Reported measurements

CoH6C4O6 (P212121, Z = 4, 173 K, diffraction) by measurement -> volume of the conventional unit cell 618.5 Å³
Rb5Tl3O (Cmcm, 72 atoms per cell, 273 K, diffraction) by measurement -> volume of the conventional unit cell 2648 Å³
C (graphite 2H, P63/mmc, 4 atoms per cell) by measurement -> volume of the conventional unit cell 35.11 Å³
Rb2Pt3S4 (Fmmm, Z = 4, diffraction) by measurement -> volume of the conventional unit cell 921.3 Å³
TaN (hexagonal, CoSn type, P6/mmm, Z = 3, X-ray diffraction) by measurement -> volume of the conventional unit cell 67.93 Å³
CdCO3 (otavite, R-3c, hexagonal axes, Z = 6) by measurement -> volume of the conventional unit cell 338.5 Å³
ScPO4 (tetragonal, I41/amd, Z = 4) by measurement -> volume of the conventional unit cell 250.5 Å³
Ba2MnMoO6 (Fm-3m, Z = 4, 295 K, neutron powder diffraction) by measurement -> volume of the conventional unit cell 544.9 Å³
Li2CdP4O12 (Pnma, Z = 4, diffraction) by measurement -> volume of the conventional unit cell 903.5 Å³
KNaTeH6O6 (P31c, 30 atoms per cell, diffraction) by measurement -> volume of the conventional unit cell 333.6 Å³
LaMnAsO (ZrCuSiAs type tetragonal, P4/nmm, Z = 2, 20 K, powder x-ray diffraction) by measurement -> volume of the conventional unit cell 152.5 Å³
(NH4)2PtCl6 (K2PtCl6 type, Fm-3m, 68 atoms per cell) by measurement -> volume of the conventional unit cell 949.9 Å³
MnGeO3 (Pbca, 80 atoms per cell, diffraction) by measurement -> volume of the conventional unit cell 965.6 Å³
Al2SiO5 (P-1, 32 atoms per cell, diffraction) by measurement -> volume of the conventional unit cell 287 Å³
Ga4Ge(PbS3)4 (P-421c, 42 atoms per cell) by measurement -> volume of the conventional unit cell 984.2 Å³
ZrCr2 (C15, Fd-3m, Z = 8) by measurement -> volume of the conventional unit cell 372.5 Å³
SrZrO3 (cubic perovskite, Pm-3m, 5 atoms per cell, 1420 K) by measurement -> volume of the conventional unit cell 71.81 Å³
Li2ReO3 (R3c, hexagonal axes, 36 atoms per cell, diffraction) by measurement -> volume of the conventional unit cell 316.5 Å³
UCdO4 (Cmmm, 12 atoms per cell, diffraction) by measurement -> volume of the conventional unit cell 169 Å³
H6C3SN (P21/c, Z = 4, 293 K, diffraction) by measurement -> volume of the conventional unit cell 413.8 Å³
TlP5 (Pmc21, 24 atoms per cell, diffraction) by measurement -> volume of the conventional unit cell 542.5 Å³
K2OsBr6 (Fm-3m, 36 atoms per cell, single crystal, 250 K, single-crystal X-ray diffraction) by measurement -> volume of the conventional unit cell 1099 Å³
Th2Pd (I4/mcm, Z = 4, diffraction) by measurement -> volume of the conventional unit cell 318.6 Å³
Al2O3 (C2/m, 20 atoms per cell, diffraction) by measurement -> volume of the conventional unit cell 187.4 Å³